With r²SCAN, we obtain for SrCuAl3 (Fmm2) a D(E) averaged from about 0.4 eV below to about 0.4 eV above EF of 0.360 states/eV per atom and a maximum phonon frequency at Γ (simulation cell) of 313.7 1/cm.
With HSE06, we obtain for A15 PtCr3 a D(E) averaged from about 0.4 eV below to about 0.4 eV above EF of 1.076 states/eV per atom.
Calculations on tetragonal Ni2CoPtGe2 (P4mm) with PBEsol yield a D(E) averaged from about 0.4 eV below to about 0.4 eV above EF of 0.802 states/eV per atom, a maximum phonon frequency at Γ (simulation cell) of 345.0 1/cm and an enthalpy of mixing ΔH_mix from the P4mm end members PtNi3Ge2 and PtCo3Ge2 of 6.047 meV atom⁻¹.
Measurements on Fe3Ga (Fm-3m) find an ordered moment of 2.5 μB (for Fe). With mBEEF, we obtain for L12 Fe3Ga (Pm-3m) a D(E) averaged from about 0.4 eV below to about 0.4 eV above EF of 0.472 states/eV per atom, a spin polarisation in the vicinity of the Fermi level of -47.49 % and a maximum atom-resolved spin moment of 2.508 μB.